First-principles data

At the hybrid DFT (HSE06) level, TiIrRuGe [No. 119] shows a lowest optical phonon at the zone centre (negative if imaginary) of 114.5 cm⁻¹.
At the DFT (LDA) level, InGeTe3 [No. 148] (remark: doubtful) shows a hole mass (harmonic mean over directions) of 0.317 m_e.
At the DFT (r2SCAN) level, Ca2BeSi2O7 [P-421m] shows a largest shear thickness coupling k2 of 6.0 %, a largest clamped film e31f of 0.59 C/m² and a largest harvesting figure of 4.6 GPa.
At the r²SCAN+rVV10 level, Cs3La2BiSe6 [No. 12] shows a formation energy of -1.7 eV/atom.
According to MACE-MPA-0 (machine-learned potential), Hf5C4P [No. 71] has a shear modulus (Hill average) of 148.0 GPa, a Young's modulus (Hill average) of 361.1 GPa, a Poisson's ratio (Hill average) of 0.220, a longitudinal speed of sound in a polycrystal of 5.879 km/s, a transverse speed of sound in a polycrystal of 3.523 km/s and an elastic Debye temperature of 487.0 K.
According to OFR2, LaTa2Ru3 [No. 123] has a formation energy of -0.3 eV/atom.
At the DFT (r2SCAN) level, Y4SnAsS2 [No. 74] shows a formation energy of -1.8 eV/atom.
According to r²SCAN+rVV10, RbAgBiCl6 [No. 5] has a volume of 32 Å³/atom.
According to r²SCAN shifted to the HSE06 gap, Na4TbY3S8 [No. 166] has a refractive index at long wavelengths of 2.21, an electronic permittivity of 4.87, a refractive index at 589 nm of 2.31, a birefringence at long wavelengths of 0.107, a birefringence at 589 nm of 0.132 and a Abbe number of 16.
According to DFT (r2SCAN), In6IrO12 [R-3] (at 300 K) has a lattice thermal conductivity of 3.6 W/(m K), an isotopically pure lattice thermal conductivity of 3.6 W/(m K), a lattice thermal conductivity in 100 nm grains of 2.6 W/(m K), a lattice thermal diffusivity of 1.4 mm²/s, an isochoric heat capacity of 2.66 MJ/(m³ K) and a heat capacity weighted anharmonic linewidth percent of frequency of 3.1.
According to DFT (r2SCAN), Fe5SiB2 [No. 140] has a field gradient Vzz (Si) of 1.13 ×10²¹ V/m², a field gradient's asymmetry (Si) of 0.00, a field gradient Vzz (B) of 0.17 ×10²¹ V/m², a field gradient's asymmetry (B) of 0.18, a quadrupole coupling size (B) of 0.172 MHz and a highest NQR line (B) of 0.086 MHz.
According to r²SCAN+U, BiCoTeO6 [No. 163] has a rms displacement along one axis at 298 K (Bi) of 0.075 Å, a rms displacement along one axis at 298 K (Co) of 0.058 Å, a rms displacement along one axis at 298 K (Te) of 0.057 Å and a rms displacement along one axis at 298 K (O) of 0.080 Å.
According to r²SCAN+rVV10, K2MgSn2S6 [No. 12] has a vibrational free energy (50 K) of 36 meV/atom, a vibrational free energy (100 K) of 33 meV/atom, a vibrational free energy (200 K) of 16 meV/atom, a vibrational free energy (298 K) of -10 meV/atom, a vibrational free energy (600 K) of -135 meV/atom and a vibrational free energy (1000 K) of -358 meV/atom.
At the DFT (r2SCAN) level, La2TeO6 [No. 150] shows an electron density of states mass of 1.0 m_e, an effective density of conduction states at 300 K of 2.7e+19 per cm³, a distance to the next conduction band of 0.17 eV, a hole mass of 5.3 m_e, a hole density of states mass of 4.3 m_e and an effective density of valence states at 300 K of 2.3e+20 per cm³.
According to DFT (r2SCAN), LiNb10O18 [P21/c] has a mean Bader basin volume (Li) of 5.1 Å³, a mean Bader basin volume (Nb) of 10.9 Å³ and a mean Bader basin volume (O) of 13.4 Å³.
According to DFT (r2SCAN), Al5As3S3 [No. 25] (at 300 K) has a lattice thermal conductivity (a) of 34 W/(m K), a lattice thermal conductivity (b) of 13 W/(m K) and a lattice thermal conductivity (c) of 19 W/(m K).
At the r²SCAN with the gap of HSE06, with independent particles level, YN [No. 216] shows a film's extinction coefficient k at 532 nm of 0.00 and a film's refractive index n at 532 nm of 2.56.
At the DFT (r2SCAN) level, Nd4MnOSe6 [P63mc] shows a largest spin moment within a sphere without 4f moments of 4.34 μB, a mean spin splitting in the top 1 eV of filled states of 0.016 eV, a mean spin splitting in the bottom 1 eV of empty states of 0.011 eV and a best other order less best altermagnet of 0.0 meV per magnetic atom.
According to DFT (r2SCAN), a 2D slab of ScSbSe3 (-0.8% biaxial strain in its plane) has a mean distance to the nearest neighbour of 2.723 Å, a height between the outermost atoms of 6.581 Å, a shortest distance from Sc to its first shell of neighbours of 2.616 Å and a longest distance from Sc to its first shell of neighbours of 2.868 Å.
At the DFT-PBEsol level, K3Rb3H4F2 [C2] shows an electron effective mass of 0.63 m_e.
According to r²SCAN+rVV10, BaCrTe3 [No. 57] has a nearest neighbours (Cr–Te) of 2.75 Å, a nearest neighbours (Te–Te) of 3.23 Å and a nearest neighbours (Ba–Te) of 3.39 Å.
According to DFT (r2SCAN), NbPd7Pt4 [No. 2] has a nearest neighbours (Nb–Pt) of 2.72 Å, a nearest neighbours (Pt–Pt) of 2.73 Å, a nearest neighbours (Pd–Pt) of 2.74 Å and a nearest neighbours (Pd–Pd) of 2.75 Å.
At the DFT (r2SCAN) level, ordered PbS0.4Se0.2Te0.4 [No. 12] shows a calculated band gap of 0.8 eV.
According to DFT (r2SCAN), Ca2Au2Sn [No. 71] has a unscreened plasma energy of free electrons of 3.99 eV, a least unscreened plasma energy over polarisations of 2.17 eV, a lowest plasmon of 10.75 eV, a plasmonic quality −ε1/ε2 at 633 nm of 0.87, a sunlight absorbed by an opaque piece of 35 % and a daylight through a 10 nm film of 32 %.
At the DFT (r2SCAN) level, ScB3As4 [No. 115] shows a lowest optical phonon at the zone centre (negative if imaginary) of 69.49 cm⁻¹.
According to DFT-PBEsol, Sr3Sc2HfO9 [No. 164] has a density of states within about 0.4 eV of the Fermi level of 0.721 states/eV per atom.
At the DFT (r2SCAN) level, Sc2Se3 [No. 148] (at 600 K) shows a lattice thermal conductivity of 2.2 W/(m K), an isotopically pure lattice thermal conductivity of 2.2 W/(m K), a lattice thermal conductivity in 100 nm grains of 1.7 W/(m K), a lattice thermal diffusivity of 1.3 mm²/s, an isochoric heat capacity of 1.66 MJ/(m³ K) and a heat capacity weighted anharmonic linewidth percent of frequency of 3.5.
At the r²SCAN + spin-orbit coupling level, Zn5TeSe4 [I-4m2] shows a undoped Seebeck coefficient (a, 900 K) of -460 μV/K and a undoped Seebeck coefficient (c, 900 K) of -815 μV/K.
According to DFT (r2SCAN), Tl5Cu14Se10 [No. 12] has a reflectance (450 nm) of 37 %, a reflectance (550 nm) of 37 %, a reflectance (633 nm) of 37 % and a reflectance (650 nm) of 38 %.
At the HSE12 level, the (010) face of IrSb2 [No. 14] (9.8 Å film) shows a calculated band gap of 0.0 eV. When bulk IrSb2 (P21/c) is measured, the band gap is 0.98 eV (polycrystal, from high-temperature transport measurements).
According to hybrid DFT (HSE06), SrPb2CdCl8 [No. 10] has a calculated band gap of 4.2 eV.
According to DFT-PBEsol, VPbO2 [No. 166] (+1% uniaxial strain along [1-100]) has a lowest optical phonon at the zone centre (negative if imaginary) of 31.12 cm⁻¹.